Calculated properties

- LaPb3 (Pm-3m): PBEsol orientation-averaged linear thermal expansion coefficient αL(300 K) 17.42 ×10⁻⁶ K⁻¹, Gruneisen gamma at 300 K 2.012, Cp at 300 K 103.64 J/(mol K), entropy at 298.15 K 216.20 J/(mol K); vs experiment: linear thermal expansion coefficient 17.7 10⁻⁶/K (298 K, thermal expansion measured between 77 and 900 K)
- AlB2-type ZrB2 (P6/mmm): PBEsol orientation-averaged linear thermal expansion coefficient αL(300 K) 4.655 ×10⁻⁶ K⁻¹, Gruneisen gamma at 300 K 1.330, Cp at 300 K 48.18 J/(mol K), entropy at 298.15 K 34.89 J/(mol K); vs experiment: linear thermal expansion coefficient 5.9 10⁻⁶/K (AlB2 type (C32), ceramic), heat capacity 12 cal/(mol K) (293 K), standard entropy 35.9 J/(mol K) (298 K)
- rock salt lithium chloride (LiCl) (Fm-3m, cubic), under an applied pressure of 2.5 GPa: PET-OMAD-S (machine-learned potential) orientation-averaged linear thermal expansion coefficient αL(300 K) 24.82 ×10⁻⁶ K⁻¹, Gruneisen gamma at 300 K 1.337, Cp at 300 K 46.52 J/(mol K), entropy at 298.15 K 53.88 J/(mol K); vs experiment: LiCl (Fm-3m) at ambient pressure: linear thermal expansion coefficient 43.7 10⁻⁶/K (295 K, compiled room-temperature measurements), heat capacity 48.03 J/(mol K) (298.15 K), standard entropy 59.33 J/(mol K) (298.15 K); LiCl (NaCl structure, Fm-3m) at ambient pressure: Grüneisen parameter 1.69 (298 K, thermal expansion data)
- rock salt sodium fluoride (NaF): PBEsol orientation-averaged linear thermal expansion coefficient αL(300 K) 32.01 ×10⁻⁶ K⁻¹, Gruneisen gamma at 300 K 1.565, Cp at 300 K 47.28 J/(mol K), entropy at 298.15 K 51.58 J/(mol K); vs experiment: linear thermal expansion coefficient 33.5 10⁻⁶/K (cubic, single crystal), Grüneisen parameter 1.503 (rock salt, 300 K, from expansion, bulk modulus, heat capacity), heat capacity 46.82 J/(mol K) (single crystal, 298.15 K), standard entropy 51 J/(mol K) (cubic, 298 K)
- cubic BAs (F-43m), at 9 GPa: PBE orientation-averaged linear thermal expansion coefficient αL(300 K) 3.089 ×10⁻⁶ K⁻¹, Gruneisen gamma at 300 K 0.741, Cp at 300 K 33.36 J/(mol K), entropy at 298.15 K 30.44 J/(mol K); vs experiment: BAs (F-43m) at ambient pressure: Grüneisen parameter 0.82 (295 K, from measured expansion), standard entropy 31.5 J/(mol K) (298 K); BAs (zinc blende, F-43m) at ambient pressure: linear thermal expansion coefficient 3.85 10⁻⁶/K (298 K, temperature-dependent X-ray diffraction); BAs (zincblende, F-43m) at ambient pressure: heat capacity 31.4 J/(mol K) (300 K)
- HfTa3C4 (Pm-3m, cubic): PBEsol orientation-averaged linear thermal expansion coefficient αL(300 K) 5.175 ×10⁻⁶ K⁻¹, Gruneisen gamma at 300 K 1.841, Cp at 300 K 148.96 J/(mol K), entropy at 298.15 K 158.16 J/(mol K)
- YAg (Pm-3m): PBEsol orientation-averaged linear thermal expansion coefficient αL(300 K) 13.03 ×10⁻⁶ K⁻¹, Gruneisen gamma at 300 K 1.642, Cp at 300 K 50.86 J/(mol K), entropy at 298.15 K 94.34 J/(mol K)
- Li2O (Fm-3m): PBE orientation-averaged linear thermal expansion coefficient αL(300 K) 20.92 ×10⁻⁶ K⁻¹, Gruneisen gamma at 300 K 1.397, Cp at 300 K 54.78 J/(mol K), entropy at 298.15 K 38.07 J/(mol K); vs experiment: linear thermal expansion coefficient 33.6 10⁻⁶/K (298 to 1273 K), heat capacity 54.1 J/(mol K) (298 K), standard entropy 37.6 J/(mol K) (cubic, 298.15 K)
- ordered Zn0.5Hg0.5Te (P-4m2, tetragonal): PBEsol orientation-averaged linear thermal expansion coefficient αL(300 K) 7.049 ×10⁻⁶ K⁻¹, Gruneisen gamma at 300 K 0.762, Cp at 300 K 48.78 J/(mol K), entropy at 298.15 K 93.90 J/(mol K)
- ordered CdSe0.5S0.5 (Cm, monoclinic): PET-OMAD-S (machine-learned potential) orientation-averaged linear thermal expansion coefficient αL(300 K) 3.844 ×10⁻⁶ K⁻¹, Gruneisen gamma at 300 K 0.428, Cp at 300 K 47.36 J/(mol K), entropy at 298.15 K 80.18 J/(mol K)
- TaTiC2 (P4/mmm, tetragonal): PET-OMAD-S (machine-learned potential) orientation-averaged linear thermal expansion coefficient αL(300 K) 6.752 ×10⁻⁶ K⁻¹, Gruneisen gamma at 300 K 1.939, Cp at 300 K 71.96 J/(mol K), entropy at 298.15 K 66.44 J/(mol K)
- AlB2-type vanadium diboride (VB2): PBEsol orientation-averaged linear thermal expansion coefficient αL(300 K) 5.386 ×10⁻⁶ K⁻¹, Gruneisen gamma at 300 K 1.465, Cp at 300 K 45.57 J/(mol K), entropy at 298.15 K 30.72 J/(mol K); vs experiment: linear thermal expansion coefficient 7.5 10⁻⁶/K (293 to 1273 K), heat capacity 46.98 J/(mol K) (298 K), standard entropy 30.12 J/(mol K) (298.15 K)